r2SCAN predicts that Ti₂CGe MAX phase (at 6 gigapascals) has a mean atomic volume of 12.9 Å^3/atom. r2SCAN+D4 gives SiNCl (Pca2₁, orthorhombic) a mean atomic volume of 17.5 Å^3/atom. r2SCAN predicts that Rb₄Sr(O₂)₃ (P3, trigonal) has a mean atomic volume of 18.9 Å^3/atom. r2SCAN+D4 predicts that YSeCl (Pnma) has a mean atomic volume of 26.0 Å^3/atom. PBE gives B2 MgAg (Pm3̄m, cubic) (biaxially strained by +0.8% in the (110) plane) a mean atomic volume of 18.7 Å^3/atom. In experiments on unstrained MgAg (Pm-3m), the volume is 18.16 Å³/atom (diffraction). PBEsol predicts that LiPd (P6̄m2, hexagonal) has a mean atomic volume of 13.5 Å^3/atom. In experiments on it, the volume is 13.70 Å³/atom (diffraction). HSEsol predicts that Na3Cu3P2 (R-3m) has a mean atomic volume of 18.3 Å^3/atom. PET-MAD-S 1.6 (machine-learned potential) gives Al a mean atomic volume of 15.9 Å^3/atom. When it is measured, the volume is 16.41 Å³/atom (diffraction). PET-OMAD-S (machine-learned potential) gives ZrTaC₂ (P4/nmm, tetragonal) a mean atomic volume of 11.7 Å^3/atom. r2SCAN+rVV10 predicts that CrS₂ (P4₂/mnm, tetragonal) has a mean atomic volume of 17.6 Å^3/atom. r2SCAN predicts that Lu₂OsIr₃B₄ (C2, monoclinic) has a mean atomic volume of 14.3 Å^3/atom. GFN1-xTB (tight binding) predicts that GeSi₃ (P3m1, trigonal) (biaxially strained by -1.6% in the (0001) plane) has a mean atomic volume of 22.0 Å^3/atom. r2SCAN+rVV10 gives Na₂Hf(OH)₆ (R3̄, rhombohedral) a mean atomic volume of 9.4 Å^3/atom. Measurements on it find a volume of 9.84 Å³/atom (diffraction). r2SCAN predicts that ZnTe has a mean atomic volume of 28.3 Å^3/atom. Experiment gives it a volume of 28.22 Å³/atom (diffraction). r2SCAN+rVV10 predicts that SrSn₂ICl₅ (Ama2, orthorhombic) has a mean atomic volume of 28.2 Å^3/atom. r2SCAN predicts that Cr₃CAs (Cmcm, orthorhombic) (non-spin-polarized) has a mean atomic volume of 11.1 Å^3/atom. LDA predicts that Sc₃ZnC (Pm3̄m, cubic) has a mean atomic volume of 17.2 Å^3/atom. r2SCAN predicts that CuNi₃Zn₄ (I4/mmm, tetragonal) (biaxially strained by +0.8% in the (001) plane) has a mean atomic volume of 11.9 Å^3/atom. SCAN gives Ge (at 1 gigapascals) a mean atomic volume of 22.4 Å^3/atom. In experiments on Ge (Fd-3m) at ambient pressure, the volume is 22.63 Å³/atom (diffraction). PBE gives MnPtBi (F4̄3m, cubic) a mean atomic volume of 22.0 Å^3/atom. r2SCAN+rVV10 predicts that michenerite (BiPdTe) has a mean atomic volume of 24.9 Å^3/atom. r2SCAN gives MoSiO5 (P4/n) a mean atomic volume of 12.2 Å^3/atom. r2SCAN+U gives V2O5 (I213) a mean atomic volume of 28.5 Å^3/atom. Measurements on V2O5 (Pmmn) find a volume of 12.65 Å³/atom (diffraction). r2SCAN+rVV10 predicts that beta-GaSe (P6₃/mmc, hexagonal) has a mean atomic volume of 24.6 Å^3/atom. As measured, it has a volume of 24.13 Å³/atom (diffraction). PBE gives AlB2-type VB₂ (at 10 gigapascals) a mean atomic volume of 7.6 Å^3/atom. Experiment gives VB2 (P6/mmm) at ambient pressure a volume of 7.82 Å³/atom (diffraction). r2SCAN+rVV10 gives Na₂PdBr₄ (C2/m, monoclinic) a mean atomic volume of 27.2 Å^3/atom. LDA gives Pb₂BiTaO₆ (P4/mmm, tetragonal) a mean atomic volume of 14.6 Å^3/atom. r2SCAN predicts that Li₂Cd₂AlP₃ (Imm2, orthorhombic) has a mean atomic volume of 19.2 Å^3/atom. r2SCAN+rVV10 predicts that TaMoS₄ (P3m1, trigonal) has a mean atomic volume of 18.8 Å^3/atom. PBE predicts that Na₃BiO₄ (P2/c, monoclinic) has a mean atomic volume of 13.7 Å^3/atom. Measurements on it find a volume of 13.08 Å³/atom (diffraction). r2SCAN gives MgMn5As4 (Aea2) a mean atomic volume of 21.5 Å^3/atom. PET-OMat-S (machine-learned potential) predicts that B1 LiCl has a mean atomic volume of 17.0 Å^3/atom. Measurements on it find a volume of 17.00 Å³/atom (diffraction).